Calculated properties

compound  symmetry  system  theory  remark  result  measured
trigonal Cs2PuCl6 (dicesium hexachloroplutonate)  P-3m1  -  r2SCAN+rVV10  -  density 4.24 g/cm³  -
alpha-aluminum arsenate  -  -  r2SCAN meta-GGA  -  mean electronic permittivity 2.60; mean static permittivity 4.9; mean polar phonon 77 meV; mean phonon 58 meV  -
monoclinic Ba2Nb2O7  C2/m  at T = 300 K  r2SCAN meta-GGA  -  frequency below which heat is carried in 100 nm grains (50%) 45 cm-1; frequency below which heat is carried in 100 nm grains (90%) 259 cm-1  -
rhombohedral K4NaPu3O8  R-3m  -  r2SCAN meta-GGA  -  states at Fermi level with spin-orbit coupling 0.53 per eV per atom  -
CaWON2  P1  -  r2SCAN meta-GGA  -  bulk over shear modulus 1.78; longitudinal sound speed 6.07 km/s; transverse sound speed 3.44 km/s; mean sound speed 3.82 km/s; Debye temperature 495 K; minimum lattice thermal conductivity 1.4 W/(m K)  -
Ag2ZnSiS4  Pc  Al on Zn's site, in the growth that favours it most  r2SCAN with HSE06 band edges  -  formation energy with Fermi level in mid gap 0.60 eV  -
tetragonal LaRh2B2C  I4/mmm  -  r2SCAN meta-GGA  -  shear modulus 62.1 GPa; Young's modulus 169 GPa; Poisson ratio 0.36; density 8.08 g/cm³; hydrostatic bulk modulus 198 GPa; universal anisotropy index 1.4  -
rhombohedral ordered CdTe0.75Se0.25  R3m  electrons  r2SCAN+SOC  The undoped crystal's own electrons and holes change the coefficient by 10 μV/K or more up to 10¹⁸ per cm³ at 900 K, and the second set's often at heavier doping and lower temperature too. Those values hang on the gap, and on giving electrons and holes the same relaxation time. r2SCAN usually makes a gap too narrow. HSE06 gives these bands a gap of 0.91 eV  highest power factor over relaxation time (300 K) 1.1 ×10¹⁰ W/(m K² s); highest power factor over relaxation time (600 K) 3.2 ×10¹⁰ W/(m K² s); highest power factor over relaxation time (900 K) 5.7 ×10¹⁰ W/(m K² s)  -
tetragonal Y2Pt4Al3Ge  P-4m2  neutral vacancy on the aluminum sublattice (V_Al) (4-fold site), 30-atom supercell, elemental reference states  r2SCAN meta-GGA  -  formation energy 1.91 eV  -
I-42m Cu2WS4(001) on F-43m ZnSe(100)  -  -  r2SCAN+rVV10 with HSE06 band edges  -  valence offset (film less substrate) -1.34 eV; conduction offset (film less substrate) -1.38 eV  -
MgAg2SnTe4  I-4  -  DFT (PBEsol)  -  lowest optical phonon at the zone centre (negative if imaginary) 27.78 cm⁻¹  -
Ca8CuN2  C2/m  -  r2SCAN meta-GGA  -  field gradient Vzz (Cu) -2.25 ×10²¹ V/m²; field gradient's asymmetry (Cu) 0.68; quadrupole coupling size (Cu) 12.0 MHz; highest NQR line (Cu) 6.42 MHz; field gradient Vzz (N) -0.95 ×10²¹ V/m²; field gradient's asymmetry (N) 0.32  -
monoclinic Tl3BS3  P21/m  beryllium at the boron position (Be_B), in the growth limit that most favours this defect  r2SCAN with HSE06 band edges  further charges may be stable  formation energy with Fermi level in mid gap 0.36 eV  -
tetragonal Ti3Co2  P4/mmm  -  r2SCAN meta-GGA  -  mean interband ε2 from 800 to 2500 nm 30  -
orthorhombic ScZn2Al  Cmcm  -  r2SCAN meta-GGA  -  plasma frequency 4.86 eV; rms Fermi velocity 6.21 ×10⁵ m/s; resistivity times mean free path 14.0 ×10⁻¹⁶ Ω m²; lowest plasma frequency 4.59 eV; highest plasma frequency 5.13 eV; resistivity times mean free path along best axis 12.9 ×10⁻¹⁶ Ω m²  -
tetragonal FeNi4  I4/m  -  r2SCAN+SOC  -  orbital moments (spins along c, Ni) 0.047 μB; orbital moments (spins along a, Ni) 0.048 μB  -
orthorhombic Sc2CoNiZn2  Pmma  2:2 superlattice  DFT (PBEsol)  -  density of states within about 0.4 eV of the Fermi level 0.865 states/eV per atom  -
monoclinic ordered Ti0.5Zr0.5O2  C2/m  [001] axis strained uniaxially by +1.5%  HSE06 hybrid DFT  -  calculated smallest direct gap 5.022 eV; median energy of the optical transitions 8.784 eV  unstrained Ti0.5Zr0.5O2 (alloy, Pbcn): band gap 3.65 eV (diffuse reflectance at room temperature)
6H-zinc sulfide  P63mc  sulfur-on-zinc antisite defect (S_Zn), on the 2a site, fractional coordinates 0, 0, 0  DD-RSH-CAM  -  zero phonon line (hole capture at charge -1) 2.61 eV; relaxation energy (hole capture at charge -1) 1.22 eV; mean phonon energy (hole capture at charge -1) 25 meV; lower bound on the Huang Rhys factor (hole capture at charge -1) 49.9; classical barrier to nonradiative capture (hole capture at charge -1) 0.39 eV; emission peak if radiative (hole capture at charge -1) 1.38 eV  -
orthorhombic BaAg2GeS4  I222  -  r2SCAN meta-GGA  -  gap slope with pressure -33.5 meV/GPa; calculated gap slope with log volume 1.31 eV; hydrostatic bulk modulus 39.1 GPa  -
LaAlO3 (11−20)–Pd (001) interface  -  -  r2SCAN+rVV10  -  spacing 1.74 Å  -
monoclinic PbMo3O6(PO4)2  P21/m  -  r2SCAN+U  -  volume 13.3 Å³ per atom  -
trigonal RbInZrBr6  P-31c  -  r2SCAN+rVV10  -  mean Bader basin volume (Rb) 29.3 Å³; mean Bader basin volume (In) 31.6 Å³; mean Bader basin volume (Zr) 12.8 Å³; mean Bader basin volume (Br) 41.6 Å³  -
a-Si21.1Al12Sr3.3O63.6  -  -  r2SCAN+rVV10  a learned potential made the glass  density 2.73 g/cm³  -
SrCaZrPbO6  R3  -  r2SCAN meta-GGA  -  mean electron effective mass 0.58 electron masses  -
Nb2Mo3S7Se3  Cm  neutral S-on-Mo antisite (next to 4 S and 2 Se), 45-atom cell  HSE06+D3(BJ)  -  density of states within about 0.4 eV of the Fermi level 0.250 states/eV per atom  -
tetragonal Ba2MgAg2  P4/mbm  -  r2SCAN meta-GGA  -  field gradient Vzz (Ba) -4.04 ×10²¹ V/m²; field gradient's asymmetry (Ba) 0.12; quadrupole coupling size (Ba) 23.1 MHz; highest NQR line (Ba) 11.6 MHz; field gradient Vzz (Mg) 0.44 ×10²¹ V/m²; field gradient's asymmetry (Mg) 0.00  -
rhombohedral ZrNb3C3  R3m  (11-20) slab, t_film = 6.3 Å  HSE06 hybrid DFT  -  calculated band gap 0.00 eV  -
hexagonal W3MoSe4S4  P-6m2  -  HSE06 hybrid DFT  -  calculated band gap 0.85 eV  -
SnAs  P63/mmc  -  MS1  -  density of states within about 0.2 eV of the Fermi level 0.265 states/eV per atom  -
tetragonal LaIrPdP2  P4/nmm  -  r2SCAN meta-GGA  -  unscreened plasma energy of free electrons 4.41 eV; least unscreened plasma energy over polarisations 2.95 eV; lowest plasmon 17.50 eV; sunlight absorbed by an opaque piece 50 %; daylight through a 10 nm film 42 %; width of hyperbolic range 0.00 eV  -
ZnAu2SiTe4  I-42m  -  r2SCAN+rVV10  -  field gradient Vzz (Zn) 2.63 ×10²¹ V/m²; field gradient's asymmetry (Zn) 0.00; quadrupole coupling size (Zn) 7.75 MHz; highest NQR line (Zn) 2.32 MHz; field gradient's asymmetry (Si) 0.00  -